First-principles data

Within HSE, calcite-type GaBO3 is found to have a volume of 9 Å^3/atom. When it is measured, the volume is 8.53 Å³/atom (100 K, diffraction).
Within r2SCAN+rVV10, C6H5N3O [P21/c] is found to have an average Bader charge of C of 0.65 e, an average Bader charge of H of 0.29 e, an average Bader charge of O of -1.26 e and an average Bader charge of N of -1.35 e.
TiNb3Mn4 [P4/mmm] was studied in r²SCAN, where its Nb–Mn nearest-neighbor distance equals 2.60 Å and its Ti–Mn nearest-neighbor distance equals 2.62 Å.
C2H3BF4LiN [P21/c] was studied in r2SCAN+rVV10, where its hull distance equals 178 meV per atom, its E_coh equals 4.83 eV atom⁻¹ and its ρ equals 1.73 g/cm3.
Within r2SCAN+rVV10, In3AsTe3 [Cm] is found to have a volume of 34 Å^3/atom.
Tl-1212 TlSr2CaCu2O7 was studied in r²SCAN, where its magnetic moment per atom equals 0.0 Bohr magnetons per atom.
Within r²SCAN, antiperovskite Sr3GeO [Pnma] is found to have an E_f of -1.6 eV atom⁻¹.
LuRhF6 [R-3] was studied in r2SCAN0, where its volume equals 15 Å^3/atom.
Within r²SCAN, Ca2Ag3Al5 [Ibam] is found to have an Ag 4d orbital occupancy per atom of 9.7, an occupied Ag 4d band centre relative to E_F of -5.63 eV, an Al 3p orbital occupancy per atom of 2.6 and an occupied Al 3p band centre relative to E_F of -2.75 eV.
ordered Rb1.5K0.5ThTe3 [C2/m] was studied in r2SCAN+rVV10, where its occupied Th 5f band centre relative to the VBM equals -0.96 eV, its Te 5s orbital occupancy per atom equals 1.7, its occupied Te 5s band centre relative to the VBM equals -9.79 eV, its Te 5p orbital occupancy per atom equals 4.8 and its occupied Te 5p band centre relative to the VBM equals -1.38 eV.
Within rev-vdW-DF2, 3R graphite (C) (+1.2% uniaxial deformation along [1-100]) is found to have a ⟨ε_⊥⟩ of -0.061 %.
Pb6WO6(BO3)2 [Cmcm] was studied in r2SCAN+rVV10, where its electron effective mass equals 0.72 m_0.
HfTaRu2 [Fm-3m] was studied in r²SCAN, where its magnetisation μ_0M equals 0.056 T and its spin polarization ratio at the Fermi level equals 41 %.
Within r²SCAN, TaNbInC [P-3m1] is found to have a unit-cell parameter a of 3.166 Å, a c of 14.45 Å, a ρ of 10.61 g/cm3 and an average nearest-neighbor distance of 2.396 Å.
Within LDA, HfTaS3Se [Pm] is found to have a near-Fermi-level density of states (DOS, window half-width ≈ 0.2 eV) of 0.357 states/eV per atom.
The (10-14) surface of ZrTi3N3 [R3m] was studied in r²SCAN, where its surface energy equals 2.2 J/m2.
Within r2SCAN with HSE06 band edges, a missing O atom in Li4CaB10O16(OH)4 [Pnc2] (4c (0.39, 0.09, 0.06)) (remark: further charges may be stable) is found to have a (0/2+) transition level above the valence band of 3.19 eV and a (0/2+) transition level below the conduction band of 3.66 eV.
Ruddlesden–Popper LiLaTiO4 was studied in r²SCAN, where its shear modulus G equals 59.8 GPa, its Young modulus equals 155 GPa, its Poisson's coefficient ν equals 0.30, its ρ equals 4.98 g/cm3, its modulus of hydrostatic compression equals 122 GPa and its Ranganathan–Ostoja-Starzewski anisotropy index equals 1.8.
Within r2SCAN + SOC, conduction electrons in SrZn(CN2)2 [Cmcm] is found to have a Seebeck coefficient (1e+18 cm⁻³ doping, 600 K) of -600 μV/K, a Seebeck coefficient (1e+19 cm⁻³ doping, 600 K) of -403 μV/K, a Seebeck coefficient (1e+20 cm⁻³ doping, 600 K) of -209 μV/K and a Seebeck coefficient (1e+21 cm⁻³ doping, 600 K) of -64 μV/K.
Within r2SCAN + SOC, CaMnN3 [Cmcm] is found to have a m_orb(Mn) for M ∥ a of -0.014 Bohr magnetons.
SnV4O12 [C2] was studied in GW (G0W0 from r2SCAN), where its calculated band gap equals 4.9 eV.
Ca3Rh7B2 [R-3m] was studied in r²SCAN, where its C_abs/V of a small sphere in water (400–700 nm) equals 21 μm²/μm³ and its C_abs/V of a small sphere in water (700–1350 nm) equals 3.5 μm²/μm³.
Within r²SCAN, the (110) surface of MgCu2SiS2Se2 [Fmm2] (5.5 Å film) is found to have a surface energy of 0.6 J/m2.
LuTaN2 [P63/mmc] was studied in r2SCAN+SOC, where its near-Fermi-level density of states (DOS, window half-width ≈ 0.2 eV) equals 0.013 states/eV per atom.